Simulation summary

Within r2SCAN, A15 GeV$_{3}$ (+1.12% shear strain between [001] and [110]) is found to have a calculated band-gap energy of 0.0 eV. Experiment gives unstrained GeV3 (Pm-3n) a band gap of 0 eV (a metal, no gap). ordered MgS$_{0.5}$Se$_{0.5}$ (R$\bar{3}$m, rhombohedral) was studied in r2SCAN, where its wavenumber of the lowest-lying optical phonon at the Brillouin zone centre (negative if imaginary) equals 137.8 1/cm, its κ$_{l}$,avg (300 K) equals 5.703 W/(m·K), its 300 K lattice thermal conductivity (LTC) transverse to the c axis equals 5.735 W/(m·K), its lattice thermal conductivity κ$_{L}$ along c at 300 K equals 5.637 W/(m·K) and its mean phonon thermal conductivity κ$_{ph}$ at 300 K, excluding phonon-isotope scattering equals 5.867 W/(m·K). Within r2SCAN, substitutional Li on the vanadium site in C15 TaV$_{2}$ (1 in 16) is found to have a lattice parameter a of 7.097 Å, an average of the 6 shortest interatomic distances from the doping site of 2.521 Å and a per-atom volume change ΔV/V$_{0}$ of -0.206 %. Within r2SCAN shifted to the HSE06 gap, double perovskite InO$_{6}$SbSr$_{2}$ is found to have a n$_{∞}$ of 1.92, an optical permittivity ε$_{opt}$ of 3.69, a refractive index at 589 nm of 1.96, a birefringence Δn at long wavelengths of 0.010, an optical anisotropy Δn (589 nm) of 0.011 and an Abbe number (ν$_{d}$) of 32.